At the AFQMC on the volume (with the RPA's size correction) level, strontium diiodide (space group P4_2/mnm) shows an AFQMC equilibrium volume of 47.63 A^3/atom, a relative change in cell volume on going from DFT to auxiliary-field QMC of -3.2 % and a bulk modulus from auxiliary-field quantum Monte Carlo of 20 GPa. Experimentally, SrI2 (Pbca) has a volume of 41.18 Å³/atom (diffraction).